Simulation summary

tetragonal NiAgTe [P4/nmm] / PBEsol+DMFT / electronic specific heat coefficient 5.334 mJ/(mol K²)
hexagonal VPt3(0001) surface [P6_3/mmc], 6.7 Å film / PBEsol+DMFT / electronic specific heat coefficient 12.596 mJ/(mol K²)
tetragonal HfV2N [P4/nmm] / PBEsol+DMFT / electronic specific heat coefficient 12.396 mJ/(mol K²)
trigonal Ru3RhCo6 [P3m1], +1.5% uniaxial strain along [1-100] / PBEsol+DMFT / electronic specific heat coefficient 106.0 mJ/(mol K²)
tetragonal CoIn2Cu [P4/mmm] / PBEsol+DMFT (remark: not the ground state) / electronic specific heat coefficient 16.764 mJ/(mol K²)
orthorhombic CoB2 (cobalt diboride) [Pmmn] / PBEsol+DMFT / electronic specific heat coefficient 5.670 mJ/(mol K²)
orthorhombic Nb2Si2CGe3 [Cmm2], on the lattice of Pb2Si2CGe3 / PBEsol+DMFT / electronic specific heat coefficient 19.064 mJ/(mol K²)
hexagonal Mn3N [P-6m2] / PBEsol+DMFT / electronic specific heat coefficient 9.076 mJ/(mol K²)
Nb3CuN [Pm-3m] / PBEsol+DMFT / electronic specific heat coefficient 12.620 mJ/(mol K²)
CoNi4 [C2/m], (100) surface, 7.1 Å film / PBEsol+DMFT / electronic specific heat coefficient 135.80 mJ/(mol K²)
NbSiAs [P4/nmm] / PBEsol+DMFT / electronic specific heat coefficient 1.482 mJ/(mol K²)
C15 YCo2, -0.8% biaxial strain in the (111) plane / PBEsol+DMFT / electronic specific heat coefficient 11.772 mJ/(mol K²); vs measured: unstrained YCo2 (Fd-3m): Sommerfeld coefficient 36.3 mJ/(mol K²)